First-principles data

At the r²SCAN shifted to the HSE06 gap level, TlAg₂VS₄ in I-42m shows a n_∞ of 3.44, an ε_∞ of 11.9, a n(589 nm) of 2.80, a long-wavelength birefringence of 0.132, an optical anisotropy Δn (589 nm) of 1.123 and a direct absorption onset at α = 1 μm⁻¹ of 0.82 eV.
According to r²SCAN shifted to the HSE06 gap, CaAg₂GeF₈ in P2/m has a n_∞ of 1.52, an ε_∞ of 2.31, a n(589 nm) of 1.53, a long-wavelength birefringence of 0.027, an optical anisotropy Δn (589 nm) of 0.028 and an Abbe number V_d of 56.
At the r²SCAN+rVV10 shifted to the HSE06 gap level, alpha-LiBNH₅ shows a n_∞ of 1.63, an ε_∞ of 2.64, a n(589 nm) of 1.64, a long-wavelength birefringence of 0.017, an optical anisotropy Δn (589 nm) of 0.018 and an Abbe number V_d of 52.
At the r²SCAN shifted to the HSE06 gap level, TaNb(PO₄)₃ in R3c shows a n_∞ of 1.81, an ε_∞ of 3.27, a n(589 nm) of 1.91, a long-wavelength birefringence of 0.071, an optical anisotropy Δn (589 nm) of 0.487 and a direct absorption onset at α = 1 μm⁻¹ of 1.77 eV.
At the r²SCAN shifted to the HSE06 gap level, Na₂Ag₂NpS₄ in C2/m shows a n_∞ of 2.39, an ε_∞ of 5.71, a n(589 nm) of 2.62, a long-wavelength birefringence of 0.270, an optical anisotropy Δn (589 nm) of 0.447 and a direct absorption onset at α = 1 μm⁻¹ of 2.34 eV.
At the r²SCAN+rVV10 shifted to the HSE06 gap level, C₁₀H₁₄Br₂Ru in P-1 shows a n_∞ of 1.86, an ε_∞ of 3.47, a n(589 nm) of 1.92, a long-wavelength birefringence of 0.096, an optical anisotropy Δn (589 nm) of 0.119 and an Abbe number V_d of 21.
At the r²SCAN shifted to the HSE06 gap level, Mg₂PdH₄ in C2/c shows a n_∞ of 2.45, an ε_∞ of 6.02, a n(589 nm) of 2.68, a long-wavelength birefringence of 0.107, an optical anisotropy Δn (589 nm) of 0.165 and a direct absorption onset at α = 1 μm⁻¹ of 2.87 eV.
At the r²SCAN shifted to the HSE06 gap level, Li₂(SH)(SeH) in Pmc2₁ shows a n_∞ of 1.80, an ε_∞ of 3.24, a n(589 nm) of 1.84, a long-wavelength birefringence of 0.072, an optical anisotropy Δn (589 nm) of 0.073 and an Abbe number V_d of 29.
According to r²SCAN shifted to the HSE06 gap, Pb(N3)Br in Pnma has a n_∞ of 2.29, an ε_∞ of 5.24, a n(589 nm) of 2.41, a long-wavelength birefringence of 0.477, an optical anisotropy Δn (589 nm) of 0.566 and an Abbe number V_d of 14.
At the r²SCAN shifted to the HSE06 gap level, vaterite CaCO₃ (Ama2 model) shows a n_∞ of 1.62, an ε_∞ of 2.63, a n(589 nm) of 1.64, a long-wavelength birefringence of 0.165, an optical anisotropy Δn (589 nm) of 0.172 and an Abbe number V_d of 64. In the lab, CaCO3 (R-3c) shows an electronic permittivity of 2.17 (along c, infrared reflectance). In the lab, CaCO3 (calcite) shows a refractive index of 1.658 (at 589 nm, one index of a birefringent crystal). In the lab, CaCO3 (calcite, R-3c) shows a size of the birefringence of 0.17 (visible).
At the r²SCAN+rVV10 shifted to the HSE06 gap level, SrCa₂As₂ in P-3m1 shows a n_∞ of 2.60, an ε_∞ of 6.78, a n(589 nm) of 3.02, a long-wavelength birefringence of 0.056, an optical anisotropy Δn (589 nm) of 0.088 and a direct absorption onset at α = 1 μm⁻¹ of 2.43 eV.
At the r²SCAN+rVV10 shifted to the HSE06 gap level, C₈H₁₄B₂F₈N₂ in P2₁/c shows a n_∞ of 1.54, an ε_∞ of 2.36, a n(589 nm) of 1.56, a long-wavelength birefringence of 0.103, an optical anisotropy Δn (589 nm) of 0.119 and an Abbe number V_d of 28.
According to r²SCAN shifted to the HSE06 gap, YCuMg₃₀O₃₂ in P4/mmm has a n_∞ of 1.69, an ε_∞ of 2.87, a n(589 nm) of 1.71, a long-wavelength birefringence of 0.001, an optical anisotropy Δn (589 nm) of 0.001 and an Abbe number V_d of 67.
At the r²SCAN shifted to the HSE06 gap level, LaCu₂AlS₄ in I222 shows a n_∞ of 2.71, an ε_∞ of 7.34, a n(589 nm) of 3.13, a long-wavelength birefringence of 0.116, an optical anisotropy Δn (589 nm) of 0.170 and a direct absorption onset at α = 1 μm⁻¹ of 1.80 eV.
According to r²SCAN+U shifted to the HSE06 gap, LiGdUF₈ in I-4 has a n_∞ of 1.54, an ε_∞ of 2.38, a n(589 nm) of 1.55, a long-wavelength birefringence of 0.033, an optical anisotropy Δn (589 nm) of 0.035 and an Abbe number V_d of 71.
According to r²SCAN shifted to the HSE06 gap, RhSF in P2₁/c has a n_∞ of 3.17, an ε_∞ of 10.1, a n(589 nm) of 4.19, a long-wavelength birefringence of 0.329, an optical anisotropy Δn (589 nm) of 0.965 and a direct absorption onset at α = 1 μm⁻¹ of 1.86 eV.
According to r²SCAN+U+rVV10 shifted to the HSE06 gap, TiVI6 in P-31m has a n_∞ of 2.61, an ε_∞ of 6.82, a n(589 nm) of 2.91, a long-wavelength birefringence of 0.458, an optical anisotropy Δn (589 nm) of 0.646 and a direct absorption onset at α = 1 μm⁻¹ of 1.42 eV.
According to r²SCAN+rVV10 shifted to the HSE06 gap, K₂Na₂HgSb₂ in R-3m has a n_∞ of 2.46, an ε_∞ of 6.07, a n(589 nm) of 3.04, a long-wavelength birefringence of 0.747, an optical anisotropy Δn (589 nm) of 1.335 and a direct absorption onset at α = 1 μm⁻¹ of 1.88 eV.
According to r²SCAN shifted to the HSE06 gap, CaAcTcN₄ in P2₁/m has a n_∞ of 2.54, an ε_∞ of 6.44, a n(589 nm) of 2.72, a long-wavelength birefringence of 0.169, an optical anisotropy Δn (589 nm) of 0.220 and a direct absorption onset at α = 1 μm⁻¹ of 3.03 eV.
According to r²SCAN+rVV10 shifted to the HSE06 gap, C₂₈H₄₀O₂ in P-1 has a n_∞ of 1.97, an ε_∞ of 3.86, a long-wavelength birefringence of 0.975, an optical anisotropy Δn (589 nm) of 5.230 and a direct absorption onset at α = 1 μm⁻¹ of 2.10 eV.
According to r²SCAN shifted to the HSE06 gap, RaPt₂S₄ in P2₁/m has a n_∞ of 2.79, an ε_∞ of 7.81, a n(589 nm) of 3.16, a long-wavelength birefringence of 0.247, an optical anisotropy Δn (589 nm) of 0.498 and a direct absorption onset at α = 1 μm⁻¹ of 2.31 eV.
At the r²SCAN+rVV10 shifted to the HSE06 gap level, CsIBr₂ in R-3m shows a n_∞ of 1.72, an ε_∞ of 2.95, a n(589 nm) of 1.80, a long-wavelength birefringence of 0.604, an optical anisotropy Δn (589 nm) of 0.749 and a direct absorption onset at α = 1 μm⁻¹ of 3.49 eV.
At the r²SCAN+rVV10 shifted to the HSE06 gap level, DyH₂Br in R-3m shows a n_∞ of 2.26, an ε_∞ of 5.11, a n(589 nm) of 2.42, a long-wavelength birefringence of 0.154, an optical anisotropy Δn (589 nm) of 0.262 and a direct absorption onset at α = 1 μm⁻¹ of 2.71 eV.
At the r²SCAN+U shifted to the HSE06 gap level, FeSb₃(PO₄)₄ in Pm shows a n_∞ of 1.92, an ε_∞ of 3.68, a n(589 nm) of 2.00, a long-wavelength birefringence of 0.129, an optical anisotropy Δn (589 nm) of 0.122 and a direct absorption onset at α = 1 μm⁻¹ of 2.21 eV.
At the r²SCAN shifted to the HSE06 gap level, CrSnSe₂ in P1 shows a n_∞ of 3.29, an ε_∞ of 10.8, a n(589 nm) of 4.03, a long-wavelength birefringence of 0.124, an optical anisotropy Δn (589 nm) of 0.148 and a direct absorption onset at α = 1 μm⁻¹ of 1.46 eV.
At the r²SCAN shifted to the HSE06 gap level, Ag₄MgF₆ in P4/mnc shows a n_∞ of 1.73, an ε_∞ of 2.98, a n(589 nm) of 1.76, a long-wavelength birefringence of 0.028, an optical anisotropy Δn (589 nm) of 0.030 and a direct absorption onset at α = 1 μm⁻¹ of 3.69 eV.
According to r²SCAN shifted to the HSE06 gap + SOC, Pb7Cl2F12 in P-6 has a n_∞ of 1.96, an ε_∞ of 3.84, a n(589 nm) of 2.01, a long-wavelength birefringence of 0.031, an optical anisotropy Δn (589 nm) of 0.036 and an Abbe number V_d of 27.
At the r²SCAN shifted to the HSE06 gap level, MgH₄C₄O₆ in I222 shows a n_∞ of 1.61, an ε_∞ of 2.60, a n(589 nm) of 1.63, a long-wavelength birefringence of 0.138, an optical anisotropy Δn (589 nm) of 0.144 and an Abbe number V_d of 62.
According to r²SCAN shifted to the HSE06 gap, Li₂AgPuCl₆ in R3 has a n_∞ of 1.74, an ε_∞ of 3.03, a n(589 nm) of 1.76, a long-wavelength birefringence of 0.018, an optical anisotropy Δn (589 nm) of 0.019 and an Abbe number V_d of 47.
According to r²SCAN shifted to the HSE06 gap, KZrF₅ in P-1 has a n_∞ of 1.53, an ε_∞ of 2.34, a n(589 nm) of 1.54, a long-wavelength birefringence of 0.052, an optical anisotropy Δn (589 nm) of 0.054 and an Abbe number V_d of 83.
At the r²SCAN shifted to the HSE06 gap level, AgVS₂ in P-6m2 shows a n_∞ of 4.32, an ε_∞ of 18.7, a n(589 nm) of 3.01, a long-wavelength birefringence of 0.459, an optical anisotropy Δn (589 nm) of 0.911 and a direct absorption onset at α = 1 μm⁻¹ of 0.58 eV.
At the r²SCAN shifted to the HSE06 gap level, ordered Ge₀.₅Si₀.₅O₂ in I-4 shows a n_∞ of 1.52, an ε_∞ of 2.32, a n(589 nm) of 1.53, a long-wavelength birefringence of 0.012, an optical anisotropy Δn (589 nm) of 0.012 and an Abbe number V_d of 70.